Computed values

According to PBEsol, the (001) surface of cubic ErP [Fm3̄m] (5.6-Å-thick slab) (remark: not the ground state) has a density of states within about 0.2 eV of the Fermi level of 3.190 states/eV per atom, a spin polarisation near the Fermi level of -91.95 % and a largest spin moment on one atom of 2.671 μB.
According to MACE-MPA-0+D3(BJ) (machine-learned potential), rhombohedral BiSbSTe₂ [R3m] has a lowest optical phonon at the zone centre (negative if imaginary) of 51.54 cm⁻¹.
According to PBEsol, monoclinic Bi₂Sb [C2/m] (+1% axial strain in the [001] direction) has a lattice constant a of 8.005 Å, a lattice constant b of 4.445 Å, a lattice constant c of 11.13 Å, a density of 9.058 g/cm³, a mean distance to the nearest neighbour of 3.003 Å and a shortest distance from Sb to its first shell of neighbours of 2.953 Å. When unstrained Bi2Sb (R-3m) is measured, the density is 8.886 g/cm³ (287.15 K, specific gravity of Bi-Sb alloy).
According to r2SCAN+rVV10, tetragonal ordered Mg₀.₂₅Hg₀.₇₅Se [I4̄2m] has an energy of formation of -0.52 eV/atom.
At the PBEsol level, orthorhombic MgCd₂S₃ [Cmc2₁] shows a static permittivity of 8.4.
At the LDA level, the (112̄0) surface of rhombohedral Y₂Ni₂SiTe [R3m] (4.3-Å-thick slab) shows a mean distance to the nearest neighbour of 2.405 Å, a distance between the film's outermost nuclei of 2.611 Å and a shortest distance between two atoms of 2.257 Å.
According to PET-OMat-S (machine-learned potential), TlInS₂-II has a mean lattice thermal conductivity at 300 K of 0.959 W/(m K), a lattice thermal conductivity across the c axis at 300 K of 1.067 W/(m K), a lattice thermal conductivity along the c axis at 300 K of 0.744 W/(m K) and a mean lattice thermal conductivity at 300 K with a single isotope of each element of 0.961 W/(m K).
According to r2SCAN, tetragonal Ba₂ScO₃F [I4mm] has an electronic permittivity of 3.68, a lowest optical vibration at Γ of 84 cm⁻¹, a highest vibration at Γ, with the longitudinal shift of 601 cm⁻¹ and a mean frequency of the polar vibrations of 149 cm⁻¹.
According to PBE+D3(BJ), a 2D sheet of BiSbTe₃ (bilayer, parallel stacking, Te above subsurface Te) has a binding energy of the two layers of 0.474 J/m².
According to r2SCAN+rVV10, orthorhombic SbTeCl [Pnma] has a density of 5.27 g/cm³, an energy above competing phases of 8 meV/atom and a cohesive energy of 2.76 eV/atom.
According to PBE, orthorhombic Li₂Tl [Cmcm] has a volume of 19.4 Å³/atom.
At the r2SCAN level, IrPtGe [Pnma] shows a net moment of 0.00 μB/atom.
At the GFN1-xTB (tight binding) level, clausthalite (PbSe) (+3.6% axial strain in the [001] direction) shows an energy relative to the unstrained cell of 26.61 meV/atom and a uniaxial stress, positive in tension of 8.517 GPa.
According to PBEsol, antifluorite K2O [Fm-3m] has a Poisson's ratio (Hill average) of 0.302, a longitudinal speed of sound in a polycrystal of 4.522 km/s, a transverse speed of sound in a polycrystal of 2.406 km/s and an elastic Debye temperature of 288.7 K.
At the PBEsol level, hexagonal BaNi₂Zn₃In₆ [P6/mmm] shows a volume of 20.3 Å³/atom.
At the r2SCAN+rVV10, for the best-conducting or the mean polarisation level, hexagonal CsScI₃ [P6₃/mmc] shows an energy of the lowest plasmon for the best-conducting or the mean polarisation of 1.35 eV.
At the derived from perturbation theory for the dielectric response (r2SCAN) level, trigonal LiInTe₂ [P3m1] shows a largest principal refractive index of 3.10 and a mean Born charge of In of 3.51 e.
According to HSE (25% exact exchange in Si, 33% in Ge), SiGe alloy (Ge content: 15%, B concentration: 10^18.4/cm³, growth: 900 °C in 10^−4 bar hydrogen, post-growth anneal: 900 °C) has an acceptor level of 0.0252 eV.
According to HSE06, monoclinic Ca₅Si₂N₆ [C2/m] has a calculated band gap of 3.45 eV.
According to PET-MAD-S 1.6 (machine-learned potential), PdTe2 [P-3m1] (-1.2% biaxial strain in the (0001) plane) has a volume of 25.1 Å³/atom. As measured, unstrained PdTe2 (P-3m1) has a volume of 23.90 Å³/atom (113 K, diffraction).
According to PBEsol+D3, B3 AlP (under 4 GPa pressure) has a volume of 19.4 Å³/atom.
According to r2SCAN, Li4GeS4 [P42/nmc] has a net moment of 0.00 μB/atom.
According to HSE06, monoclinic Li₃B₄N₅ [Cm] has a calculated band gap of 1.18 eV.
According to DD-RSH-CAM with spin-orbit coupling, AgInS2 [R-3m] has a calculated band gap of 1.15 eV. Experiment gives AgInS2 (phase not stated) a band gap of 1.87 eV (approximate).